{"compound": "Sb2SeTe2", "system": "sheet, +1% uniaxial strain along a shortest lattice vector", "method": "MACE-MPA-0 (machine-learned potential)", "minimum optical phonon frequency ω_min at the Γ point (imaginary modes negative) [cm⁻¹]": 49.00}
{"compound": "InAl2PAs2", "space_group": "P3m1, trigonal", "system": "uniaxially strained by -0.75% along [1-100]", "method": "DFT (PBEsol)", "minimum optical phonon frequency ω_min at the Γ point (imaginary modes negative) [cm⁻¹]": 46.61, "κ_l,avg (300 K) [W m⁻¹ K⁻¹]": 17.00, "lattice thermal conductivity perpendicular to the c axis at room temperature [W m⁻¹ K⁻¹]": 20.25, "lattice thermal conductivity in the c direction at room temperature [W m⁻¹ K⁻¹]": 10.50, "lattice thermal conductivity (κ_xx + κ_yy + κ_zz)/3 at room temperature with one isotope per element [W m⁻¹ K⁻¹]": 17.02}
{"compound": "LiBaF3", "space_group": "Pm-3m, cubic", "system": "at 6 GPa", "method": "DFT (PBEsol)", "minimum optical phonon frequency ω_min at the Γ point (imaginary modes negative) [cm⁻¹]": 163.0, "κ_l,avg (300 K) [W m⁻¹ K⁻¹]": 4.685, "lattice thermal conductivity (κ_xx + κ_yy + κ_zz)/3 at room temperature with one isotope per element [W m⁻¹ K⁻¹]": 4.702}
{"compound": "orthorhombic FeSe2", "system": "at 4 GPa", "method": "DFT (PBEsol)", "minimum optical phonon frequency ω_min at the Γ point (imaginary modes negative) [cm⁻¹]": 151.8, "κ_l,avg (300 K) [W m⁻¹ K⁻¹]": 35.99, "lattice thermal conductivity (κ_xx + κ_yy + κ_zz)/3 at room temperature with one isotope per element [W m⁻¹ K⁻¹]": 42.90, "measured": "FeSe2 (Pnnm) at ambient pressure: thermal conductivity = 7.96 W/(m K) (polycrystal, 99.7% dense, 300 K, less the electrons' part, laser flash)"}
{"compound": "WTa2Pt", "space_group": "P4/mmm, tetragonal", "method": "DFT (PBEsol)", "minimum optical phonon frequency ω_min at the Γ point (imaginary modes negative) [cm⁻¹]": 47.07}
{"compound": "InAuPdGe", "space_group": "P3m1", "method": "DFT (PBEsol)", "minimum optical phonon frequency ω_min at the Γ point (imaginary modes negative) [cm⁻¹]": 78.93}
{"compound": "VSi3", "space_group": "I4/mmm", "method": "DFT (PBEsol)", "minimum optical phonon frequency ω_min at the Γ point (imaginary modes negative) [cm⁻¹]": 99.67}
{"compound": "alpha′-Ag3In", "method": "r2SCAN meta-GGA", "minimum optical phonon frequency ω_min at the Γ point (imaginary modes negative) [cm⁻¹]": 89.41}
{"compound": "W3Nb2", "space_group": "I4/mmm, tetragonal", "method": "SevenNet-0 (machine-learned potential)", "minimum optical phonon frequency ω_min at the Γ point (imaginary modes negative) [cm⁻¹]": 42.39}
{"compound": "GaAl2AsN4", "space_group": "I-42m, tetragonal", "method": "PET-MAD-S 1.6 (machine-learned potential)", "minimum optical phonon frequency ω_min at the Γ point (imaginary modes negative) [cm⁻¹]": 91.70}
{"compound": "ordered Hf0.5Ti0.5O2", "space_group": "C2/m, monoclinic", "method": "DFT (PBEsol)", "minimum optical phonon frequency ω_min at the Γ point (imaginary modes negative) [cm⁻¹]": 35.18}
{"compound": "MoSi2-type Ti2Pd", "space_group": "I4/mmm, tetragonal", "system": "+1.5% biaxial strain parallel to (001), zero out-of-plane strain", "method": "DFT (PBEsol)", "minimum optical phonon frequency ω_min at the Γ point (imaginary modes negative) [cm⁻¹]": 146.7, "ab-plane electron-phonon resistivity at room temperature [micro-ohm cm]": 15.06, "c-axis ρ_e-ph at room temperature [micro-ohm cm]": 20.32, "electron-phonon coupling parameter": 0.294, "electron mean free path λ (300 K) [nm]": 7.373}
{"compound": "YInN2", "space_group": "P-4m2, tetragonal", "method": "PET-OMat-S+D3(BJ) (machine-learned potential)", "minimum optical phonon frequency ω_min at the Γ point (imaginary modes negative) [cm⁻¹]": 128.8, "κ_l,avg (300 K) [W m⁻¹ K⁻¹]": 41.12, "lattice thermal conductivity perpendicular to the c axis at room temperature [W m⁻¹ K⁻¹]": 47.33, "lattice thermal conductivity in the c direction at room temperature [W m⁻¹ K⁻¹]": 28.71, "lattice thermal conductivity (κ_xx + κ_yy + κ_zz)/3 at room temperature with one isotope per element [W m⁻¹ K⁻¹]": 41.25}
{"compound": "TaMo2CN2", "space_group": "P3m1", "method": "DFT (PBEsol)", "minimum optical phonon frequency ω_min at the Γ point (imaginary modes negative) [cm⁻¹]": 148.3, "ab-plane electron-phonon resistivity at room temperature [micro-ohm cm]": 27.32, "c-axis ρ_e-ph at room temperature [micro-ohm cm]": 35.80, "electron-phonon coupling parameter": 0.579, "electron mean free path λ (300 K) [nm]": 5.625}
{"compound": "ZrTaCu2", "space_group": "P-6m2, hexagonal", "method": "PET-OMAD-S (machine-learned potential)", "minimum optical phonon frequency ω_min at the Γ point (imaginary modes negative) [cm⁻¹]": 56.30}
{"compound": "white tin (Sn)", "system": "+2.4% biaxial strain parallel to (001), zero out-of-plane strain", "method": "GFN1-xTB (tight binding)", "minimum optical phonon frequency ω_min at the Γ point (imaginary modes negative) [cm⁻¹]": -53.44}